Calculated properties

With HISS, we obtain for the (100) EuC2 surface (I4/mmm) (5.7 Å thin film) a magnetic moment of 2.30 μB per atom.

With r2SCAN+rVV10, we obtain for VMoS4 (P-6m2) a colour CIELAB (L*) of 69, a colour CIELAB (a*) of 1, a colour CIELAB (b*) of -2 and a colour CIELAB (C*) of 2.

With r²SCAN, we obtain for Zr4CaN6 (Cmcm) a bulk modulus of 186 GPa.

With r2SCAN+rVV10 with HSE06 band edges, we obtain for Zr on Nd's site in Na3NdSc2Te6 (C2/m) a zero phonon line (hole capture at charge 0) of 1.01 eV, a relaxation energy (hole capture at charge 0) of 0.21 eV, a mean phonon energy (hole capture at charge 0) of 21 meV, a lower bound on the Huang Rhys factor (hole capture at charge 0) of 9.8, a classical barrier to nonradiative capture (hole capture at charge 0) of 0.80 eV and an emission peak if radiative (hole capture at charge 0) of 0.81 eV.

With HSE06, we obtain for SnSrN2 (I-42d) a theoretical band gap of 2.27 eV.

Calculations on RaReH9 (P63/mmc) with r²SCAN yield a volume of 11.0 Å³ per atom.

With r²SCAN, we obtain for AlGaMgS4 (I-4) a rms displacement along one axis at 0 K (Mg) of 0.061 Å, a rms displacement along one axis at 0 K (Ga) of 0.044 Å, a rms displacement along one axis at 0 K (Al) of 0.053 Å and a rms displacement along one axis at 0 K (S) of 0.053 Å.

With r²SCAN, we obtain for Zn3CuRh4 (I4/mmm) a field gradient Vzz (Rh) of 0.94 ×10²¹ V/m², a field gradient's asymmetry (Rh) of 0.92, a field gradient Vzz (Cu) of -0.09 ×10²¹ V/m², a field gradient's asymmetry (Cu) of 0.00, a quadrupole coupling size (Cu) of 0.492 MHz and a highest NQR line (Cu) of 0.246 MHz.

With PBEsol, we obtain for Al2Ti (Cmmm) (at a pressure of 3 GPa) a volume of 15.2 Å³ per atom. Measurements on Al2Ti (Cmmm) at ambient pressure find a volume of 16.09 Å³/atom (diffraction).

With r²SCAN, we obtain for Hf3RhPd2Ga3 (P-6) a formation energy of -0.81 eV per atom.

With r²SCAN, we obtain for Pd4Au5 (Immm) an interband ε2 (0.5 eV) of 39, an interband ε2 (0.75 eV) of 35, an interband ε2 (1 eV) of 31, an interband ε2 (1.25 eV) of 26, an interband ε2 (1.5 eV) of 22 and an interband ε2 (2 eV) of 16.

Calculations on Sc2O3 (P6_3mc) (at a pressure of 12 GPa) with mBEEF yield a median energy of the optical transitions of 7.720 eV.

With r2SCAN+rVV10, we obtain for CsAgO(110) (I4/m) on KH(110) (Fm-3m) a work of separation of 0.50 J/m², a shortest distance across of 2.69 Å and an interface dipole of -0.27 eV.

With r²SCAN, we obtain for Co2Y3Ge4 (C2/m) a rms displacement at 298 K (Ge, a) of 0.087 Å, a rms displacement at 298 K (Ge, b) of 0.073 Å and a rms displacement at 298 K (Ge, c) of 0.080 Å.

With r²SCAN, we obtain for TaRh2 (Pnma) a colour CIELAB (L*) of 77, a colour CIELAB (a*) of 1, a colour CIELAB (b*) of -1 and a colour CIELAB (C*) of 1.

Calculations on glassy Co0.71P0.18Y0.11 with r²SCAN (remark: a learned potential made the glass; this method failed its lab check) yield a vibrational thermal conductivity at 300 K of 0.69 W/(m K).

Calculations on LaSb3 (C2/m) with r2SCAN+rVV10 yield an absorption of a small sphere in water (400 to 700 nm) of 12 μm²/μm³ and an absorption of a small sphere in water (700 to 1350 nm) of 4.6 μm²/μm³.

Calculations on ordered Na0.5Li1.5USe3 (C2/m) with r²SCAN yield a field gradient Vzz (Na) of 0.20 ×10²¹ V/m², a field gradient's asymmetry (Na) of 0.85, a quadrupole coupling size (Na) of 0.494 MHz and a highest NQR line (Na) of 0.275 MHz.

With PBEsol, we obtain for a zinc atom occupying a titanium lattice site (3-fold site) in Ti8C5 (R-3m) (substituted fraction x = 1/16) a density of states within about 0.4 eV of the Fermi level of 0.519 states/eV per atom.

Calculations on Cs2GeB4S9 (C2) with r2SCAN+rVV10 yield a nearest neighbours (B–S) of 1.79 Å, a nearest neighbours (Ge–S) of 2.22 Å and a nearest neighbours (Cs–S) of 3.48 Å.

Calculations on Dy2O2Te(101) (I4/mmm) on RbLuO2(10-14) (R-3m), coincidence cell 3 with r2SCAN+rVV10 yield a work of separation of 1.06 J/m², a shortest distance across of 2.19 Å and an interface dipole of 1.24 eV.

With r2SCAN with HSE06 band edges, we obtain for the NbSi2/α-Ga2O3(0001) interface (remark: this method failed its lab check) an electron barrier of 1.41 eV and a hole barrier of 3.22 eV.

With r2SCAN with HSE06 band edges, we obtain for interstitial N in MgGeN2 (Cm) a transition level above valence band (+2/+1) of 0.27 eV, a transition level below conduction band (+2/+1) of 2.49 eV, a transition level above valence band (0/-1) of 1.94 eV and a transition level below conduction band (0/-1) of 0.82 eV.

With r²SCAN, we obtain for a neutral yttrium vacancy in Cu3ScY2 (P4/mmm) (supercell size: 24 atoms) a largest shift of a host atom of 0.858 Å.

With r2SCAN+rVV10, we obtain for C6H22Cl7N4Rh (C2/c) an electron density of states mass of 2.4 m_e, an effective density of conduction states at 300 K of 9.3e+19 per cm³, a distance to the next conduction band of 0.06 eV, a hole mass of 35 m_e, a hole density of states mass of 18 m_e and an effective density of valence states at 300 K of 2e+21 per cm³.

With r²SCAN, we obtain for TiBaN2 (I-42d) a mean electronic relative permittivity of 6.963, a long-wavelength refractive index (mean over directions) of 2.639 and a birefringence (extraordinary less ordinary index) of -0.129.

Calculations on ordered Ba0.5Sr0.5Au2AgZn2 (C2/m) (at a pressure of 3 GPa) with HSE06 yield a density of states within about 0.4 eV of the Fermi level of 0.300 states/eV per atom.

With r²SCAN, we obtain for Zn11Ca (I4_1/amd) an elastic constant (C11) of 162 GPa, an elastic constant (C12) of 45.4 GPa, an elastic constant (C13) of 45.4 GPa, an elastic constant (C33) of 169 GPa, an elastic constant (C44) of 56.6 GPa and an elastic constant (C66) of 41.8 GPa.

With HSE06, we obtain for Ga2MgTe4 (I-42m) a theoretical band gap of 1.37 eV.

With r²SCAN, we obtain for Ni3C (R-3c) an electron phonon coupling lambda of 0.36, a three lowest branches share of lambda of 30 %, a superconducting temperature of 0.15 K, a superconducting temperature anisotropic of 0.17 K, a superconducting temperature by McMillan's formula of 0.16 K and a superconducting temperature by Allen and Dynes formula of 0.16 K.

With r²SCAN, we obtain for InZn2Mg4 (R-3m) a states at the Fermi level per eV per atom of its element (Zn 3d) of 0.005, a states at the Fermi level per eV per atom of its element (In 5s) of 0.13 and a states at the Fermi level per eV per atom of its element (In 5p) of 0.36.

With r2SCANh, we obtain for NbTiSbO6 (P-1) a theoretical band gap of 3.30 eV.